{"compound": "colquiriite-type LiCaGaF6", "method": "hybrid DFT (HSE06)", "calculated band gap [eV]": 9.16}
{"compound": "V4I3Br5", "space_group": "Cm", "method": "GW (G₀W₀@r2SCAN)", "remark": "not the ground state; doubtful: the step to a band edge, which was taken from another method's bands, may not hold here", "calculated band gap [eV]": 3.35}
{"compound": "TiCd2", "space_group": "P6/mmm, no. 191", "method": "anisotropic Eliashberg theory in PBEsol", "superconducting transition temperature from anisotropic Eliashberg theory [K]": 0.5}
{"compound": "LiAsN2", "space_group": "I-42d, no. 122", "method": "SOGGA11", "hole effective mass (harmonic mean over directions) [m_0]": 1.545}
{"compound": "ordered Hf0.75Ti0.25N", "space_group": "R-3m, no. 166", "method": "DFT (r2SCAN)", "compression modulus [GPa]": 277}
{"compound": "quartz-type GeO2", "system": "Hf-N pair (Hf_Ge–N_O)", "method": "PBE0", "remark": "the host may rearrange around Hf_Ge–N_O(+2); the host may rearrange around N_O(+2)", "binding energy of the complex for Hf_Ge× + N_O•• -> (Hf_Ge–N_O)•• (> 0 is attractive) [eV]": 0.77}
{"compound": "TiGeTe4", "space_group": "Cmc21, no. 36", "method": "r2SCAN+D4", "weighted surface energy of the Wulff shape [J m⁻²]": 0.27}
{"compound": "TiNbGaC", "space_group": "P-6m2, no. 187", "method": "r2SCAN+SOC", "density of states N(E) averaged over approximately EF ± 0.4 eV [states/eV per atom]": 0.312}
{"compound": "a-Si0.52Al0.4Y0.08O1.581N0.119", "method": "a learned potential", "mass density (ρ) [g cm⁻³]": 2.767, "total atomic number density [atoms/nm³]": 75.641, "coordination number averaged over all cations": 4.296}
{"compound": "ordered Hf0.5Ti1.5Mn", "space_group": "P4/mmm, no. 123", "method": "r2SCAN + spin-orbit coupling", "total spin magnetisation (μ₀M_spin) [T]": 0.29}
{"compound": "BiPdSbO6", "space_group": "P312, no. 149", "method": "DFT (r2SCAN)", "average on-site force constant of Bi [N/m]": 128, "average on-site force constant of Pd [N/m]": 617, "average on-site force constant of Sb [N/m]": 542, "average on-site force constant of O [N/m]": 209}
{"compound": "EuCu4As2", "space_group": "R-3m, no. 166", "method": "DFT (r2SCAN)", "elastic stiffness constant C11 [GPa]": 178, "elastic stiffness constant C12 [GPa]": 71.3, "elastic stiffness constant C13 [GPa]": 46.9, "elastic stiffness constant C33 [GPa]": 142, "elastic stiffness constant C44 [GPa]": 23.1, "elastic stiffness constant C14 [GPa]": 33.1}
{"compound": "LiAg2CeCl8", "space_group": "P2/m, no. 10", "method": "hybrid DFT (HSE06)", "calculated min. direct gap [eV]": 0.33}
{"compound": "Re2O5(SO4)2", "space_group": "Pbcm, no. 57", "method": "r2SCAN+rVV10", "ΔE_hull [meV/atom]": 0.0, "cohesive energy [eV per atom]": 4.96, "calculated density [g cm⁻³]": 5.02, "ΔEf with SOC [eV per atom]": -1.466}
{"compound": "ScNi3Ge2", "space_group": "C2/m, no. 12", "method": "DFT (r2SCAN)", "average volume per atom [Å^3/atom]": 13.9}
{"compound": "V2Pt9Au", "space_group": "P4/mmm, no. 123", "method": "DFT (r2SCAN)", "largest sphere-integrated spin magnetic moment [μ_B]": 1.39}
{"compound": "BaNb2V2O11", "space_group": "R-3m, no. 166", "method": "DFT (r2SCAN)", "mean atoms-in-molecules (AIM) charge on Ba [e]": 1.69, "mean atoms-in-molecules (AIM) charge on Nb [e]": 2.96, "mean atoms-in-molecules (AIM) charge on V [e]": 2.27, "mean atoms-in-molecules (AIM) charge on O [e]": -1.11}
{"compound": "MgPt7", "space_group": "Fm-3m", "system": "(111) surface", "method": "DFT (r2SCAN)", "surface energy [J m⁻²]": 1.63}
{"compound": "La6MgTe8", "space_group": "Fm-3m, no. 225", "method": "r2SCAN+rVV10", "DOS-weighted average of E − EF over occupied Te 5p states [eV]": -3.56}
{"compound": "Ag3Ga", "space_group": "P-6m2", "method": "DFT (r2SCAN)", "Fermi-level density of states [per eV per atom]": 0.23}
{"compound": "ZrTi2SnS8", "space_group": "P3m1, no. 156", "method": "PBEsol+DMFT", "largest local d moment surviving at long times in the paramagnet [μ_B]": 0.000, "maximum short-time (τ = 0) d-shell moment [μ_B]": 1.420}
{"compound": "CrO2F2(100) surface", "space_group": "P21/c, no. 14", "system": "O-terminated, with O and Cr beneath, from the bulk band edges", "method": "hybrid DFT (HSE06)", "surface IP [eV]": 9.98}
{"compound": "CaYCo4Ge4", "space_group": "P4/mmm, no. 123", "method": "DFT (r2SCAN)", "remark": "The state that began with all its spins parallel has lost its moments, and lies 10 meV per spin above this order in r2SCAN, which is far less than parallel spins do in the model. So its spins don't follow the model, and none of these values can be relied on", "magnon bandwidth [meV]": 286}
{"compound": "Ge2N2O", "space_group": "Cmc21, no. 36", "system": "ε_[010] = -1%, uniaxial", "method": "DFT (r2SCAN)", "lattice parameter a [Å]": 9.350, "lattice constant b [Å]": 5.717, "c [Å]": 5.125, "calculated density [g cm⁻³]": 4.589, "⟨dNN⟩ [Å]": 1.784, "minimum distance from N to its nearest neighbors [Å]": 1.822, "measured": "Ge2N2O (Cmc21): a = 9.312, b = 5.755, c = 5.105 Å (time-of-flight neutron diffraction, on the paper's own axes)"}
{"compound": "Li8Nb2O9", "space_group": "P-1", "system": "interstitial H, in the growth that favours it most", "method": "r2SCAN with HSE06 band edges", "formation energy in the +1 charge state with the Fermi level at the valence band maximum [eV]": -1.99, "formation energy in the -1 charge state with the Fermi level at the valence band maximum [eV]": 4.79}
{"compound": "Pd2ZnAl6", "space_group": "C2/m, no. 12", "method": "DFT (r2SCAN)", "compression modulus [GPa]": 121}
{"compound": "LaAuSn", "space_group": "P63mc, no. 186", "system": "+1% equibiaxial strain in (0001)", "method": "PET-OMat-S (machine-learned potential)", "min. optical phonon freq. at Γ (imag. as negative) [cm-1]": 51.03}
{"compound": "Ti12Zn3Sb", "space_group": "Pmmm, no. 47", "method": "DFT (r2SCAN)", "Fermi-level density of states [per eV per atom]": 0.73}
{"compound": "ZnBeSi2N4", "space_group": "I-4, no. 82", "system": "evaluated at temperature T = 300 K", "method": "DFT (r2SCAN)", "lattice thermal conductivity κL in the a direction [W/(m K)]": 49, "lattice thermal conductivity along [010] [W/(m K)]": 49, "lattice thermal conductivity along the c axis [W/(m K)]": 61}
{"compound": "TiGeSi(010) surface", "space_group": "C2/c, no. 15", "system": "Ge-terminated, with Ti beneath", "method": "DFT (r2SCAN)", "surface energy [J m⁻²]": 1.43}
{"compound": "K3WN3", "space_group": "Cmcm", "method": "hybrid DFT (HSE06)", "calculated band gap [eV]": 2.49}
{"compound": "FeNi5", "space_group": "P-62m, no. 189", "method": "HISS", "magnetic moment [μ_B/atom]": 1.24}